Ge3N4 (I-43d) was studied in hybrid DFT (HSE06), where its calculated Eg^dir equals 3.46 eV and its calculated energy gap including spin-orbit interaction equals 3.42 eV.

Sr2PaS4 (Pbam, orthorhombic) was studied in hybrid DFT (HSE06), where its calculated Eg^dir equals 2.17 eV.

Within hybrid DFT (HSE06), Sr3AlN3 (P6_3/m, hexagonal) is found to have a calculated Eg^dir of 1.40 eV and a calculated energy gap including spin-orbit interaction of 1.37 eV.

La3YO6 (Ia-3, cubic) was studied in hybrid DFT (HSE06), where its calculated Eg^dir equals 4.80 eV, its D_calc equals 5.74 g/cm3 and its energy relative to competing phases equals 21 meV per atom.

Within hybrid DFT (HSE06), Na4OBr2 (I4/mmm, tetragonal) is found to have a calculated Eg^dir of 3.46 eV and a calculated energy gap including spin-orbit interaction of 3.44 eV.

Within hybrid DFT (HSE06), UNpO5 (C2/c, monoclinic) is found to have a calculated Eg^dir of 2.57 eV.

C15H19NO4 (P-1) was studied in hybrid DFT (HSE06), where its calculated Eg^dir equals 4.42 eV and its calculated energy gap including spin-orbit interaction equals 4.34 eV.

Within r2SCAN+U, BaMo(AsO4)2 (P-3, trigonal) is found to have a calculated Eg^dir of 1.92 eV.

Sr2ZnSn2OS6 (P-42_1m, tetragonal) was studied in r2SCAN+rVV10, where its calculated Eg^dir equals 2.49 eV. Experimentally, it has a band gap of 3.52 eV.

Sr3Lu(BO3)3 (R-3, rhombohedral) was studied in hybrid DFT (HSE06), where its calculated Eg^dir equals 6.39 eV, its calculated energy gap including spin-orbit interaction equals 6.36 eV, its D_calc equals 4.93 g/cm3 and its energy relative to competing phases equals -2 meV per atom.

Ba3HfZr2O9 (P-3m1, trigonal) was studied in GW (G0W0@r2SCAN), where its calculated Eg^dir equals 5.59 eV, its spectral weight of the quasiparticle peak at the VBM equals 0.76, its CBM quasiparticle weight Z equals 0.83, its calculated energy gap including spin-orbit interaction equals 5.29 eV and its calculated lowest direct bandgap including spin-orbit interaction equals 5.50 eV.

cubic CsPbCl3 (Pm-3m) (on the r2SCAN+rVV10 structure) was studied in evGW0, where its calculated Eg^dir equals 3.98 eV.

Within hybrid DFT (HSE06), kieserite (MgSO4·H2O) is found to have a calculated Eg^dir of 7.67 eV and a calculated energy gap including spin-orbit interaction of 7.67 eV.

CsB7O10(OH)2 (C2/c, monoclinic) was studied in hybrid DFT (HSE06), where its calculated Eg^dir equals 7.71 eV and its calculated energy gap including spin-orbit interaction equals 7.69 eV.

AgCrSnSe4 (Imma, orthorhombic) was studied in hybrid DFT (HSE06), where its calculated Eg^dir equals 0.64 eV and its calculated energy gap including spin-orbit interaction equals 0.56 eV.

Within hybrid DFT (HSE06), C12H4F6 (C2/c, monoclinic) is found to have a calculated Eg^dir of 4.86 eV and a calculated energy gap including spin-orbit interaction of 4.83 eV.

Within DFT (r2SCAN), YPSe (Pnma) is found to have a calculated Eg^dir of 0.25 eV.

Within G0W0@HSE06, Cs2In2(Te4O10)(TeO3)2 (P-1, triclinic) (structure from r2SCAN relaxation) is found to have a calculated Eg^dir of 5.63 eV.

SnV3S6 (P6_3/mcm, hexagonal) was studied in hybrid DFT (HSE06), where its calculated Eg^dir equals 0.51 eV.

In3GaO6 (R-3, rhombohedral) was studied in HSEsol, where its calculated Eg^dir equals 3.18 eV, its calculated energy gap including spin-orbit interaction equals 3.11 eV and its D_calc equals 7.14 g/cm3.

Within hybrid DFT (HSE06), C2H18N18 (P-1, triclinic) is found to have a calculated Eg^dir of 3.39 eV and a calculated energy gap including spin-orbit interaction of 3.37 eV.

Ca2HfO4 (Pbca, orthorhombic) was studied in hybrid DFT (HSE06), where its calculated Eg^dir equals 6.16 eV, its calculated energy gap including spin-orbit interaction equals 6.06 eV and its calculated lowest direct bandgap including spin-orbit interaction equals 6.12 eV.

Within HSEsol, Bi2ZrTiO7 (P4_1, tetragonal) is found to have a calculated Eg^dir of 3.98 eV, a calculated energy gap including spin-orbit interaction of 3.51 eV, a D_calc of 7.55 g/cm3 and an energy relative to competing phases of 45 meV per atom.

Ce2Ge3O9 (P-1, triclinic) was studied in hybrid DFT (HSE06), where its calculated Eg^dir equals 2.89 eV.

Within hybrid DFT (HSE06), RbScW2O8 (P2/c) is found to have a calculated Eg^dir of 4.80 eV.

Within r2SCAN+U, V2SiO4 (Fd-3m) is found to have a calculated Eg^dir of 2.41 eV.

MoO3 (molybdic oxide) (P-42_1c, tetragonal) was studied in r2SCAN+U, where its calculated Eg^dir equals 1.94 eV. In experiments on MoO3 (orthorhombic alpha-MoO3, Pnma), the smallest direct gap is 3.2 eV (nanostructure, diffuse reflectance spectroscopy).

Within hybrid DFT (HSE06), K2CrPN4 (I-4, tetragonal) is found to have a calculated Eg^dir of 0.61 eV.

AcBS3 (Pna2_1, orthorhombic) was studied in DFT (r2SCAN), where its calculated Eg^dir equals 3.16 eV and its calculated energy gap including spin-orbit interaction equals 3.12 eV.

Within DFT (r2SCAN), Al3Sn(BO3)4 (R32, rhombohedral) is found to have a calculated Eg^dir of 0.43 eV and a calculated energy gap including spin-orbit interaction of 0.37 eV.

Within hybrid DFT (HSE06), Li2TeO4 (lithium tellurate) (P4_122, tetragonal) is found to have a calculated Eg^dir of 4.58 eV, a D_calc of 4.50 g/cm3 and an energy relative to competing phases of -63 meV per atom. Experimentally, Li2TeO4 (P4122) has a density of 4.48 g/cm³ (tetragonal, distorted inverse spinel, measured density).

Within DFT (r2SCAN), RbDyMo2O8 (P-3m1) (remark: 4f levels left out) is found to have a calculated Eg^dir of 4.52 eV.